Computed values

- Th2CTe2 (space group R-3m): r2SCAN+rVV10 density 8.35 g/cm³, energy above competing phases 388 meV/atom, cohesive energy 5.87 eV/atom, states at Fermi level 0.18 per eV per atom
- AlB2-type yttrium diboride: r²SCAN phonon-limited resistivity at 300 K 14.6 μΩ cm; vs observed: resistivity 39 μΩ cm (300 K)
- TlMnCrI6 (space group P-31c): r2SCAN+U+rVV10 computed least direct gap 0.33 eV
- Be(BF₄)₂ (beryllium tetrafluoroborate) (space group #122): r²SCAN electronic permittivity by r2SCAN 1.57
- GeBiSbSe₄, 2D sheet, double layer, interlayer rotation 180°, Se over a subsurface Se site: rev-vdW-DF2 density of states within about 0.2 eV of the Fermi level 0.124 states/eV per atom
- Pa5Bi3Sb (space group P63/mcm): r2SCAN+rVV10 (remark: the magnetic order is undecided) largest atomic moment 0.80 μB, magnetisation 0.00 T, size of the spin polarisation at Fermi level 0.0 %
- PbCaTe₂ (space group #123): PET-OMAD-S (machine-learned potential) volume 32.5 Å³/atom
- Zn₂P₂O₇ (zinc pyrophosphate) (space group #15): r²SCAN hole self-trapping energy 0.69 eV, depth of the self-trapped hole's level 2.42 eV
- TiCrCN (space group #160), W-for-Ti substitution (W_Ti), 14.3% W-doped, under +2% (0001) epitaxial strain: GGA-PBEsol (remark: not the ground state) density of states within about 0.4 eV of the Fermi level 0.573 states/eV per atom, spin polarisation near the Fermi level 36.40 %, net spin moment of the cell 12.76 μB, largest spin moment on one atom 1.895 μB
- RaAg₂GeTe₄ (space group #23): r²SCAN formation energy -0.60 eV/atom
- U2TaWN6 (space group C2/m): GGA-PBEsol energy to lift an f electron into the empty bands, in the Hubbard-I limit 3.4 eV
- Bi₅Ba₃Sb₄ (space group #123): r2SCAN+rVV10 least plasma energy over polarisations 5.82 eV, ratio of the second-greatest to the greatest of the three principal plasma energies 1
- half-Heusler magnesium silver antimonide: GGA-PBEsol volume 22.6 Å³/atom; vs observed: MgAgSb (I-4c2): volume 22.27 Å³/atom (diffraction)
- VSiN₃ (space group #9): r²SCAN density 2.97 g/cm³, energy above competing phases 266 meV/atom, cohesive energy 5.62 eV/atom
- TiZr2N3 (space group P-3m1), on the lattice of HfZr2N3: WC computed band gap 0.00 eV
- NbTaAg₂O₆ (space group #146), at p = 6 GPa: GGA-PBEsol hole mass (harmonic mean over directions) 1.657 m_e